First-principles data

Cs3SmP2S8 (space group P21/c), (101) surface, ending in Cs (out of CsS) over half a plane of S, S, S (out of CsS), S (out of CsS), 2 P (out of CsP2S), CsS (out of CsP2S), Cs (out of CsS), Sm, 2 S, Cs (out of CsS), 2 S, half a plane of S, S, S (out of CsS) and 2 S, from the bulk band edges / r2SCAN+rVV10 (remark: 4f levels left out) / surface ionization energy 4.65 eV
CrGa2S4 (space group P-3m1), +1.5% biaxial strain in the (0001) plane / r2SCAN+rVV10 (remark: doubtful) / lowest optical phonon at the zone centre (negative if imaginary) -271.8 cm⁻¹
Sn<sub>3</sub>AgAu<sub>3</sub> (space group Cm) / r2SCAN / volume 22.2 Å³ per atom
TiSr<sub>6</sub>O<sub>8</sub> (space group Fm-3m), Sr-site Ho (HoSr) / r2SCAN with HSE06 band edges (remark: further charges may be stable) / unpaired electrons outside 4f shells (charge +1) 0.00 / unpaired electrons outside 4f shells (charge 0) 1
RuAsSe (space group P2<sub>1</sub>/c) / r2SCAN / volume 17.7 Å³ per atom
Hf<sub>2</sub>N<sub>2</sub>S (0001) with a Ta<sub>2</sub>GaC (0001) overlayer / r2SCAN+rVV10 with HSE06 band edges (remark: this method failed a lab check: a barrier's change between two metals on one substrate) / electron barrier -0.201 eV / hole barrier 1.95 eV
PdSc7B24O48 (space group P1) / HSE06 / theoretical band gap 2.57 eV
KZrVF7 (space group Pnna) / r2SCAN+U / nearest neighbours (Zr–F) 2.00 Å / nearest neighbours (V–F) 2.08 Å / nearest neighbours (K–F) 2.69 Å
SnIn<sub>5</sub>Mg<sub>4</sub> (space group P4/mmm) / r2SCAN / colour CIELAB (L*) 95 / colour CIELAB (a*) 1 / colour CIELAB (b*) 2 / colour CIELAB (C*) 2
NH<sub>4</sub>BAsO<sub>4</sub>F (space group Cc) / r2SCAN+rVV10 shifted to the HSE06 gap / refractive index at long wavelengths 1.59 / electronic permittivity 2.52 / refractive index at 589 nm 1.60 / birefringence at long wavelengths 0.025 / birefringence at 589 nm 0.026 / Abbe number 70
TiTaO4 (space group I41md) / r2SCAN+U / formation energy -3.24 eV per atom
B11 AgTi / PBEsol / formation energy -0.08 eV per atom [expt.: formation enthalpy -3.199 kJ/mol (powder, direct synthesis calorimetry)]
CaHfS3 (space group Pnma), neutral Ca vacancy, Ca-rich / r2SCAN / formation energy 7.34 eV
VMnKTe<sub>3</sub> (space group P2<sub>1</sub>/m) / r2SCAN+rVV10 / distance to the next valence band of its spin 0.10 eV
Ba<sub>2</sub>GeAs<sub>2</sub> (space group P2<sub>1</sub>/c) / r2SCAN / formation energy -1.10 eV per atom
YFeAl2 (space group Cmcm), double counting: fixed, bands: pbesol, kelvin: 600 / PBEsol+DMFT at 600 K with a fixed double counting / magnetic ions' share of the states at the poorer edge of the gap by DMFT, taken as 0 if there is no gap or a wide band sets it 0.00 %